r²SCAN+U run on BiFeO3 (R3m) finished: bulk modulus K = 103 GPa; vs experiment: BiFeO3 (R3c): bulk modulus = 100 GPa (powder, synchrotron XRD in a diamond anvil cell at room temperature)
DFT (r2SCAN) run on La₂RhIr₃Sn₄ intermetallic (P4̄m2, no. 115) finished: bulk modulus K = 133 GPa
DFT (r2SCAN) run on ordered TaGa₁.₅Al₀.₅ (C2/m, no. 12) finished: bulk modulus K = 129 GPa
MACE-MPA-0 (machine-learned potential) run on Mn₂Co₃Ni₅ intermetallic (P4/mmm, no. 123) finished: bulk modulus K = 157 GPa
DFT (r2SCAN) run on Lu4IrCd (F-43m) finished: bulk modulus K = 71 GPa
DFT (r2SCAN) run on MnTa6C3S6 (C2/m) finished: bulk modulus K = 106 GPa
DFT (r2SCAN) run on MgNiIn₂ intermetallic (Cmcm, no. 63) finished: bulk modulus K = 77 GPa
DFT (r2SCAN) run on IrZn₃ intermetallic (I4/mmm, no. 139) finished: bulk modulus K = 168 GPa
DFT (r2SCAN) run on Ca2MnO4 (I4/mmm) finished: bulk modulus K = 160 GPa
hybrid DFT (HSE06) run on LaNiO₆I (P312, no. 149) finished: bulk modulus K = 135 GPa
DFT (r2SCAN) run on V₅MoFe₄ intermetallic (P4/mmm, no. 123) finished: bulk modulus K = 136 GPa
PET-OMat-S (machine-learned potential) run on Gd3Pd3CdSn2 (Amm2) finished: bulk modulus K = 82 GPa
DFT-PBEsol run on CaInO₆I (P312, no. 149) finished: bulk modulus K = 94 GPa
DFT (r2SCAN) run on strontium zirconium oxide (Sr₄Zr₃O₁₀) (I4/mmm, no. 139) finished: bulk modulus K = 147 GPa
DFT (r2SCAN) run on yttrium rhodium boride (YRh₃B₂) (P6/mmm, no. 191) finished: bulk modulus K = 225 GPa
r²SCAN+rVV10 run on Rb2Mo3As3 (P-6m2) finished: bulk modulus K = 42 GPa
DFT (r2SCAN) run on LaY₂Ni intermetallic (Pnma, no. 62) finished: bulk modulus K = 46 GPa
DFT (r2SCAN) run on petzite Ag₃AuTe₂ finished: bulk modulus K = 46 GPa; vs experiment: bulk modulus = 52 GPa (cubic petzite, powder, high-pressure XRD)
DFT (r2SCAN) run on Co₇Ni₅ intermetallic (Pmm2, no. 25) finished: bulk modulus K = 218 GPa
DFT-PBEsol run on TaMo₂Mn intermetallic (Immm, no. 71) finished: bulk modulus K = 263 GPa
DFT (r2SCAN) run on ε-NbN finished: bulk modulus K = 279 GPa; vs experiment: NbN (hexagonal epsilon-NbN, P63/mmc): bulk modulus = 360 GPa (powder, synchrotron XRD in diamond-anvil cell)
DFT (r2SCAN) run on SrNi₂Sn intermetallic (R3̄m, no. 166) finished: bulk modulus K = 69 GPa
DFT-PBEsol run on orthorhombic Co₂P finished: bulk modulus K = 259 GPa
DFT (r2SCAN) run on calcium manganese beryllium phosphide (CaMnBeP₂) (P3̄m1, no. 164) finished: bulk modulus K = 72 GPa